{"formula": "CuAu-I-type MnNi", "xc": "HISS", "near-Fermi-level density of states (DOS, window half-width ≈ 0.2 eV) [states/eV per atom]": 0.119, "spin polarisation in the vicinity of the Fermi level [%]": 100, "maximum atom-resolved spin moment [Bohr magnetons]": 4.143}
{"formula": "orthorhombic B2 Ca1 Ir2 Rh1", "sg": "Cmmm, #65", "xc": "r2SCAN", "⟨q_Bader⟩(Ca) [e]": 1.39, "⟨q_Bader⟩(Rh) [e]": -0.32, "⟨q_Bader⟩(Ir) [e]": -0.57, "⟨q_Bader⟩(B) [e]": 0.04}
{"formula": "orthorhombic F3 Nb1 O1", "sg": "Cmcm, #63", "case": "point defect F_O, at the chemical potential limit most favorable to the defect", "xc": "r2SCAN+rVV10 with HSE06 band edges", "remark": "further charges may be stable; Its formation energy is below zero at every Fermi level, so either the crystal takes up this defect in bulk, or a competing phase that would limit it isn't listed", "formation energy (EF = Eg/2) [eV]": -2.17}
{"formula": "Hf3Al3C5(0001) deposited on bcc W(110), lattice match 3", "xc": "r2SCAN+rVV10", "work of separation [J/m2]": 3.81, "shortest distance across the interface [Å]": 2.65, "work function difference (Hf3Al3C5 minus W) [eV]": -1.16}
{"formula": "tetragonal Ga3 Ir1", "sg": "P42/mnm, #136", "xc": "r2SCAN", "E_hull [meV per atom]": 31, "atomisation energy per atom [eV per atom]": 4.29, "crystallographic density Dx [g/cm³]": 9.49, "energy of formation including the spin-orbit interaction [eV per atom]": -0.362, "measured": "formation enthalpy = -165 kJ/mol (298 K, direct synthesis calorimetry)"}
{"formula": "rhombohedral Ni2 Pd1 Pt1 Te6", "sg": "R3, #146", "xc": "r2SCAN", "Fermi-level density of states [per eV per atom]": 0.43}
{"formula": "tetragonal Hf4 O4 S3 Te1", "sg": "I4mm, #107", "xc": "SevenNet-0+D3(BJ) (machine-learned potential)", "E_form [eV per atom]": -2.51}
{"formula": "orthorhombic Ag3 S4 Sb1", "sg": "Pmn21, #31", "case": "CB electrons", "xc": "HSE06 + SOC", "thermoelectric power at 300 K and a carrier density of 1e+18 cm⁻³ [uV/K]": -276, "thermoelectric power at 300 K and a carrier density of 1e+19 cm⁻³ [uV/K]": -110, "thermoelectric power at 300 K and a carrier density of 1e+20 cm⁻³ [uV/K]": -31}
{"formula": "triclinic Fe1 Mg2 O6 Te1", "sg": "P1, #1", "xc": "r2SCAN+U", "max. atomic-sphere spin moment ms [Bohr magnetons]": 3.40}
{"formula": "triclinic O6 Sc2 V1 Zn1", "sg": "P1, #1", "xc": "r2SCAN+U", "elastic constant C24 [GPa]": 20.5, "elastic constant C25 [GPa]": -16.8, "elastic constant C26 [GPa]": 0.4, "elastic constant C34 [GPa]": 6.3, "elastic constant C35 [GPa]": -16.3, "elastic constant C36 [GPa]": -2.4}
{"formula": "MgSb2F8", "sg": "C2/m", "case": "sheet, 2 layers", "xc": "rVV10", "cleavage energy Ecl [J/m2]": 0.50}
{"formula": "tetragonal Al4 Ga3 Sn1 Sr2", "sg": "P-4m2, #115", "xc": "r2SCAN", "ρλ along the worst axis [×10⁻¹⁶ Ω m²]": 107}
{"formula": "tetragonal Cu2 Mg1 Sn1 Te4", "sg": "I-4, #82", "case": "point defect Vac_Te, at the chemical potential limit most favorable to the defect", "xc": "r2SCAN+rVV10 with HSE06 band edges", "remark": "further charges may be stable", "formation energy at the VBM for charge state 0 [eV]": 1.71}
{"formula": "monoclinic K2 La2 Pa1 S6", "sg": "C2/m, #12", "xc": "r2SCAN+rVV10", "E_hull [meV per atom]": 57, "atomisation energy per atom [eV per atom]": 5.34, "crystallographic density Dx [g/cm³]": 3.86, "energy of formation including the spin-orbit interaction [eV per atom]": -2.097}
{"formula": "tetragonal Ca2 Ni1 Pd3 Sb4", "sg": "P-4m2, #115", "xc": "r2SCAN", "imaginary dielectric function ε2 (interband only) at 0.5 eV": 98, "imaginary dielectric function ε2 (interband only) at 0.75 eV": 41, "imaginary dielectric function ε2 (interband only) at 1 eV": 29, "imaginary dielectric function ε2 (interband only) at 1.25 eV": 18, "imaginary dielectric function ε2 (interband only) at 1.5 eV": 12, "imaginary dielectric function ε2 (interband only) at 2 eV": 7.3}
{"formula": "HoPdIn", "sg": "P-62m", "xc": "r2SCAN", "bare conduction-electron plasma energy Ep [eV]": 3.87, "lowest unscreened intraband plasma energy over electric-field directions [eV]": 3.03, "total solar absorptance of an opaque surface [%]": 44, "fraction of daylight transmitted by a 10-nm-thick film [%]": 27, "mean imaginary part of the interband dielectric function from 800 to 2500 nm": 27}
{"formula": "monoclinic Ni3 Sb2 Se2", "sg": "C2/m, #12", "xc": "r2SCAN", "ρλ along the worst axis [×10⁻¹⁶ Ω m²]": 31.4}
{"formula": "tetragonal Ba1 In2 Y1", "sg": "P4/mmm, #123", "xc": "r2SCAN", "lattice parameter along the a axis [Å]": 3.983, "lattice constant c [Å]": 8.058, "crystallographic density Dx [g/cm³]": 5.920, "average nearest-neighbor distance [Å]": 3.365}
{"formula": "orthorhombic I1 Sb1 Se1", "sg": "Pnma, #62", "xc": "r2SCAN+rVV10", "vibrational free energy F_vib at T = 50 K [meV per atom]": 18, "vibrational free energy F_vib at T = 100 K [meV per atom]": 9, "vibrational free energy F_vib at T = 200 K [meV per atom]": -22, "vibrational free energy F_vib at T = 298 K [meV per atom]": -64, "vibrational free energy F_vib at T = 600 K [meV per atom]": -240, "vibrational free energy F_vib at T = 1000 K [meV per atom]": -532}
{"formula": "C2H8N4O4Se", "sg": "P-1", "xc": "r2SCAN+rVV10 shifted to the HSE06 gap", "absorption threshold for vertical transitions at α = 1 μm⁻¹ [eV]": 5.96, "calculated absorption onset relative to the band gap [eV]": 0.18, "absorption threshold for vertical transitions at α = 10 μm⁻¹ [eV]": 6.42, "linear absorption coefficient (direct transitions, 589 nm) [per μm]": 0.00, "theoretical maximum power conversion efficiency of a 0.5 μm thick solar cell from direct absorption [%]": 0.0}
{"formula": "Mg3Zn5S5Se3", "sg": "P3m1", "xc": "PBEsol", "c13 [GPa]": 40.81, "c33 [GPa]": 113.1, "c44 [GPa]": 20.46, "νH": 0.330, "aggregate compressional wave velocity VP [km/s]": 5.054, "transverse elastic wave velocity in the polycrystal [km/s]": 2.546}
{"formula": "Cu2ZnGeSe4(001) deposited on SrN2O6(100)", "xc": "r2SCAN+rVV10", "work of separation [J/m2]": 0.22, "shortest distance across the interface [Å]": 2.39, "interface dipole potential step ΔV [eV]": 0.19}
{"formula": "Sr3In9Al2", "sg": "Immm", "xc": "r2SCAN", "imaginary dielectric function ε2 (interband only) at 3 eV": 12, "imaginary dielectric function ε2 (interband only) at 5 eV": 3.3}
{"formula": "ScGe0.233Ga0.767", "sg": "Cmcm", "case": "random alloy", "xc": "r2SCAN", "enthalpy of mixing [meV per atom]": -11.5, "solid-solution interaction parameter W [eV per shared site]": -0.128, "net spin magnetic moment per atom [μB/atom]": 0.00, "crystallographic density Dx [g/cm³]": 4.86, "relative volume deviation from Vegard's law [%]": -0.1}